Simulation summary

Task: estimate the r²SCAN+U result for ZnCoP2O7 [P21/c, no. 14] (for T = 300 K).
Answer: cubic forces at classical thermal displacements percent of harmonic 13, four phonon percent of heat carrying phonons scattering 10 and tunnelling percent of conductivity 18

Task: estimate the HSE06 result for LaTiO [P4/nmm, no. 129].
Answer: bulk modulus 106 GPa

Task: estimate the r²SCAN result for Sr4AgIn12 [Im-3m, no. 229].
Answer: shear modulus 20.9 GPa, Young's modulus 53.5 GPa, Poisson ratio 0.28, density 6.50 g/cm³, hydrostatic bulk modulus 40.4 GPa and universal anisotropy index 0.01

Task: estimate the r²SCAN+U result for Fr3CeF6 [C2/m, no. 12].
Answer: net magnetic moment 0.10 μB/atom

Q: What does r²SCAN+U+rVV10 give for VMoF8 [P-1]?
A: The volume is 12.6 Å³/atom.

Q: What does r²SCAN with HSE06 band edges give for Fe on Zn's site in chalcopyrite ZnGeP2 [I-42d]?
A: The zero phonon line (hole capture at charge -1) is 0.98 eV, the relaxation energy (hole capture at charge -1) is 0.15 eV, the mean phonon energy (hole capture at charge -1) is 33 meV, the lower bound on the Huang Rhys factor (hole capture at charge -1) is 4.6, the classical barrier to nonradiative capture (hole capture at charge -1) is 1.15 eV and the emission peak if radiative (hole capture at charge -1) is 0.83 eV.

Task: estimate the GGA-PBEsol result for ZrV3P2 [I4mm].
Answer: lowest optical phonon at the zone centre (negative if imaginary) 140.9 cm⁻¹

Task: estimate the r²SCAN+rVV10 with HSE06 band edges result for I4/mcm Fe2B(001) on I4/m XeIF7(001) (remark: this method failed a lab check: a barrier's change between two metals on one substrate).
Answer: electron barrier 1.18 eV and hole barrier 3.52 eV

Q: What does r²SCAN+U give for Li3Ni4SbO8 [C2/m]?
A: The shear modulus is 80 GPa and the Young's modulus is 202 GPa.

Task: estimate the r²SCAN+rVV10 shifted to the HSE06 gap result for Lu3SCl7 [P3m1, no. 156].
Answer: refractive index at long wavelengths 1.85, electronic permittivity 3.43, refractive index at 589 nm 1.89, birefringence at long wavelengths 0.062, birefringence at 589 nm 0.069 and Abbe number 33

Q: What does r²SCAN give for Hf3MoN6 [Ia-3]?
A: The volume is 12.2 Å³/atom.

Q: What does r²SCAN shifted to the HSE06 gap give for Ba2RhNbO6 [Fm-3m, no. 225]?
A: The onset of direct absorption at 10 per μm is 4.25 eV, the direct absorption at 589 nm is 0.00 per μm and the efficiency of an ideal solar cell 0.5 μm thick by direct absorption is 2.8 %.

Task: estimate the r²SCAN result for Li4MgPt2Al [P-4m2].
Answer: interband ε2 (3 eV) 6.0 and interband ε2 (5 eV) 4.9

Task: estimate the r²SCAN+D3(BJ)-ATM result for ZrTi2CuIn2 [I4/mmm, no. 139].
Answer: density of states within about 0.4 eV of the Fermi level 0.872 states/eV per atom

Q: What does r²SCAN+rVV10 give for C8H13CuN5O7 [P-1, no. 2]?
A: The electrons per atom (filled shells, N 2p) is 3.5, the band centre from the valence band top (filled shells, N 2p) is -5.00 eV, the electrons per atom (filled shells, H 1s) is 0.5 and the band centre from the valence band top (filled shells, H 1s) is -6.61 eV.

Task: estimate the HSE06+D3(BJ) result for C10H12As2O8S2 [P-1, no. 2] (remark: doubtful: the cell isn't fully relaxed).
Answer: calculated smallest direct gap 1.979 eV and hole mass (harmonic mean over directions) 1.986 m_e

Q: What does r²SCAN+U give for AlWO4 [P21/c, no. 14]?
A: The rms displacement along one axis at 0 K (Al) is 0.043 Å, the rms displacement along one axis at 0 K (W) is 0.025 Å and the rms displacement along one axis at 0 K (O) is 0.051 Å.

Q: What does HSE06 give for GaAlSe3 [I41/amd]?
A: The calculated least direct gap is 1.81 eV.

Q: What does HSE06 give for La2Br4ICl [Amm2, no. 38] (remark: doubtful: it relaxed to a cell whose proportions differ from the given one's by over 8%)?
A: The calculated band gap is 3.60 eV.

Q: What does r²SCAN+D3(BJ)-ATM give for Br replacing O (Br_O) in cubic BaZrO3 [Pm-3m, no. 221] (1 of 24 replaced)?
A: The calculated widest gap near the Fermi level is 3.547 eV and the calculated gap between filled and empty levels is 0.000 eV.
When undoped BaZrO3 (Pm-3m) is measured, the band gap is 4.97 eV (powder, 295 K, diffuse reflectance).

Task: estimate the r²SCAN+rVV10 result for Cs2LiAmI6 [Fm-3m].
Answer: mean Bader basin volume (Cs) 43.1 Å³, mean Bader basin volume (Li) 4.1 Å³, mean Bader basin volume (Am) 21.7 Å³ and mean Bader basin volume (I) 52.5 Å³

Q: What does r²SCAN give for RhCuAuZn [Pmmm, no. 47]?
A: The electrons per atom (filled shells, Rh 4d) is 8.7, the band centre from the Fermi level (filled shells, Rh 4d) is -1.87 eV, the electrons per atom (filled shells, Cu 3d) is 9.8, the band centre from the Fermi level (filled shells, Cu 3d) is -2.32 eV, the electrons per atom (filled shells, Au 5d) is 9.7 and the band centre from the Fermi level (filled shells, Au 5d) is -4.83 eV.

Q: What does WC give for the (110) facet of Y2PtAg [P4/mmm, no. 123] (7.4 Å thick) (remark: doubtful)?
A: The density of states within about 0.2 eV of the Fermi level is 0.800 states/eV per atom.

Q: What does r²SCAN give for Ni3N [P6322, no. 182] (+1% biaxial strain parallel to (10-10))?
A: The calculated band gap is 0.00 eV.

Task: estimate the r²SCAN result for In2ZrF6 [C2/m, no. 12].
Answer: static dielectric constant 22.6

Task: estimate the r²SCAN result for Ag2UW2O10 [Pnma, no. 62].
Answer: mean Bader charge (Ag) 0.81 e, mean Bader charge (U) 3.03 e, mean Bader charge (W) 3.08 e and mean Bader charge (O) -1.08 e

Task: estimate the r²SCAN result for Sr5W3O14 [Cc, no. 9].
Answer: mean electron effective mass 1.80 m_e

Q: What does r²SCAN + spin-orbit coupling give for hole-type charge carriers in MgZnSe2 [Cm, no. 8]?
A: The Seebeck coefficient at 300 K (doping 1e+18 per cm³) is 548 μV/K, the Seebeck coefficient at 300 K (doping 1e+19 per cm³) is 352 μV/K, the Seebeck coefficient at 300 K (doping 1e+20 per cm³) is 171 μV/K and the Seebeck coefficient at 300 K (doping 1e+21 per cm³) is 56 μV/K.

Task: estimate the r²SCAN with HSE06 band edges result for a Sr interstitial (Sr_i) in SrAl2O4 [P63, no. 173] (optimal growth conditions for forming the defect) (remark: further charges may be stable).
Answer: formation energy with Fermi level in mid gap -1.01 eV

Task: estimate the r²SCAN+U shifted to the HSE06 gap result for Zn2Mn3O8 [C2/m, no. 12].
Answer: refractive index at long wavelengths 2.36, electronic permittivity 5.57, refractive index at 589 nm 2.48, birefringence at long wavelengths 0.150, birefringence at 589 nm 0.176 and Abbe number 14

Q: What does r²SCAN give for Ti3RhC2 [P63/mmc, no. 194]?
A: The net magnetic moment is 0.00 μB/atom.

Task: estimate the r²SCAN+U+rVV10 result for C9H10CoO9 [P-1].
Answer: energy above hull 111 meV/atom and density 2.01 g/cm³